compound & space group & system & functional & remark & result & experiment \\
\hline
VTaSi2 & P-6m2 & - & DFT-r2SCAN & doubtful & magnetic moment 0.24 μB/atom & - \\
CrAsTe & Pmn21 & - & r2SCAN+rVV10 & - & density 6.41 g/cm³; cohesive energy 3.43 eV/atom; states at Fermi level 0.039 per eV per atom & - \\
YPS4 & I-4 & on the lattice of InPS4 & DFT-PBEsol & - & calculated band gap 2.09 eV & - \\
HfNiSi & F-43m & - & DFT-HSE06 & - & calculated smallest direct gap 1.604 eV & - \\
Zr2TcH2 & I4/mmm & - & isotropic Eliashberg theory in r2SCAN & - & superconducting temperature by isotropic Eliashberg theory 0.4 K & - \\
KSi3AsSe5 & Cm & - & DFT-r2SCAN & - & density 3.23 g/cm³; energy above competing phases 118 meV/atom; cohesive energy 3.57 eV/atom & - \\
Mn2SnSe4 & Cmmm & - & a study of an altermagnet's splitting in HSE06 (with r2SCAN's k-mesh correction) & - & mean altermagnetic splitting in HSE06 0.075 eV & - \\
Ni2TiSn & Fm-3m & - & DFT-r2SCAN & - & volume 13.9 Å³/atom & volume 14.11 Å³/atom (diffraction) \\
K2In2SiS4 & P21 & - & DFT-HSE06 & - & calculated least direct gap 2.51 eV & - \\
LaIr2Be2 & I4/mmm & - & DFT-r2SCAN & - & formation energy -0.68 eV/atom & - \\
BaSe2 & C2/c & - & r2SCAN+rVV10 & - & magnetic moment 0.00 μB/atom & - \\
Rb2CrCl4 & P21/c & - & r2SCAN+rVV10 & - & volume 29.6 Å³/atom & Rb2CrCl4 (I4/mmm): volume 29.78 Å³/atom (diffraction) \\
RbBaCoF6 & F-43m & - & r2SCAN+U & - & formation energy -3.10 eV/atom & - \\
SrLa2FeCrO7 & P42nm & - & r2SCAN+U & - & density 6.25 g/cm³ & - \\
LiMgCrF6 & P42nm & - & r2SCAN+U & - & density 3.44 g/cm³; energy above competing phases -20 meV/atom & - \\
Hf5Ga4Pb & Pmmn & - & DFT-r2SCAN & - & shear modulus 62 GPa; Young's modulus 158 GPa & - \\
Ba3Ni2OsO9 & R3m & - & r2SCAN+U & - & density 7.03 g/cm³; energy above competing phases 32 meV/atom; states at Fermi level 0.14 per eV per atom & - \\
CaC2-I & I4/mmm & - & DFT-PBEsol & without LO-TO splitting & highest zone-center phonon 1876 cm-1 & highest zone-centre phonon 1864 cm⁻¹ (powder, Raman at room temperature) \\
Na2TaIrSb2 & P-4m2 & - & r2SCAN+rVV10 & - & density 8.19 g/cm³; cohesive energy 4.24 eV/atom; states at Fermi level 0.48 per eV per atom & - \\
SnSi5 & P3m1 & B-on-Si substitution (BSi) (site 3 of 5), 1 in 20 & DFT-PBEsol & - & lattice constant a 3.894 Å; lattice constant c 9.728 Å; mean distance from the doped site to its 4 nearest neighbours 2.102 Å; change in volume per atom -4.052 % & - \\
ordered Ga0.5Al0.5As & P3m1 & at 4 GPa & DFT-HSE06 & - & calculated smallest direct gap 1.846 eV & - \\
α-quartz SiO2 & P3121 & +2% biaxial strain in the (0001) plane, other dimensions held & non-SCC DFTB (tight binding) & - & energy relative to the unstrained cell 2.269 meV/atom; mean in-plane stress, positive in tension 1.417 GPa & - \\
m-GaTe & - & - & DFT-r2SCAN & - & electronic permittivity by r2SCAN 9.86 & electronic permittivity 6.2 \\
antifluorite Rh2As & - & compare: elements & DFT-PBEsol & - & band gap in PBEsol 0.00 eV & - \\